DFT-r2SCAN predicts that orthorhombic GaPd$_8$Ta$_2$ in Immm has a volume of 15.6 Å3/atom.

LDA+U predicts that monoclinic TiSe$_2$ (titanium diselenide) in P2$_1$/c has a volume of 19.6 Å3/atom. Experimentally, TiSe2 (P-3m1) has a volume of 21.80 Å³/atom (diffraction).

DFT-r2SCAN predicts that CdZnSi2Sb2P2 in C2 has a volume of 24.2 Å3/atom.

DFT-r2SCAN predicts that monoclinic HfCoTlS$_3$ in P2$_1$/m has a volume of 22.3 Å3/atom.

DFT-PBEsol gives trigonal WAl$_2$O$_6$ in P$\bar{3}$1m (at a pressure of 2.5 GPa) a volume of 9.2 Å3/atom.

DFT-r2SCAN gives orthorhombic ordered In$_{0.75}$Ga$_{0.25}$P in Amm2 a volume of 25.6 Å3/atom.

DFT-HSE06 predicts that tetragonal Ni$_6$SiGa in P4/mmm (remark: doubtful) has a volume of 11.0 Å3/atom.

r2SCAN+rVV10 predicts that BaPtH3 in C2/c has a volume of 14.7 Å3/atom.